{"formula": "gallium monosulfide", "sg": "R-3m", "case": "2D slab, thickness of 2 layers", "xc": "MACE-MPA-0+D3(BJ) (machine-learned potential)", "cleaving energy [J/m^2]": 0.31}
{"formula": "ZrBeGe", "sg": "P6_3/mmc", "xc": "r2SCAN", "net magnetization [Bohr magnetons per atom]": 0.00}
{"formula": "SrAgSb", "sg": "P63/mmc", "case": "temperature: 600, bands: hse06, carriers: electrons, doping: 19", "xc": "AMSET without the carriers' screening of phonons (r2SCAN's bands fitted to HSE06's, with spin-orbit coupling)", "thermoelectric power from AMSET for 10¹⁹ electrons/cm³ at 600 K [uV/K]": -354}
{"formula": "B2 IrAl", "sg": "Pm-3m", "case": "at 10 GPa", "xc": "PBE", "Fermi velocity averaged over the Fermi surface [10⁵ m/s]": 4.722, "arithmetic mean of the Voigt and Reuss shear moduli [GPa]": 107.2, "polycrystalline Young's modulus (Hill) [GPa]": 284.7, "elastic stiffness coefficient c11 [GPa]": 363.7, "elastic stiffness coefficient c12 [GPa]": 230.0, "elastic stiffness coefficient c44 [GPa]": 147.2}
{"formula": "Li5AgBi2", "sg": "P-4m2", "xc": "PBE", "volumetric mass density [g/cm³]": 5.97, "energy above the lowest-energy combination of other phases [meV/atom]": 2, "cohesion energy [eV/atom]": 2.41, "D(EF) [per eV per atom]": 0.004}
{"formula": "Ba2SnP2F2", "sg": "P-4m2", "case": "gap: HSE06, wavelength: 589, thickness: 500", "xc": "r2SCAN with independent particles and HSE06's gap, where absorption reaches 1 per μm", "threshold energy hν for an absorption coefficient of 1 per micron [eV]": 1.27}
{"formula": "SrZn2P2", "sg": "P-3m1", "xc": "PET-OMAD-S (machine-learned potential)", "volume [Å³/atom]": 19.9}
{"formula": "KOH·2H2O", "sg": "Amm2", "measured": "KOH(H2O)2 (phase not stated): formation enthalpy -251.2 kcal/mol (298.15 K)", "xc": "r2SCAN+rVV10", "ΔEf [eV/atom]": -1.22}
{"formula": "HfZrTi2Si4", "sg": "Pm", "case": "superlattice with 1/1 periodicity", "xc": "PET-OMat-S (machine-learned potential)", "bulk modulus K [GPa]": 145}
{"formula": "Ga2AlNAs2", "sg": "I-4m2", "case": "+1% biaxial strain in the (001) plane", "xc": "PET-OMAD-S+D3(BJ) (machine-learned potential)", "volume [Å³/atom]": 18.1}
{"formula": "ordered Mg0.4Zn0.6Se", "sg": "R3m", "xc": "HSE06", "theoretical minimum direct band gap [eV]": 2.64}
{"formula": "potassium tetraoxoruthenate(VII)", "sg": "I4_1/a", "measured": "volume 17.03 Å³/atom (diffraction)", "xc": "r2SCAN", "volume [Å³/atom]": 16.8}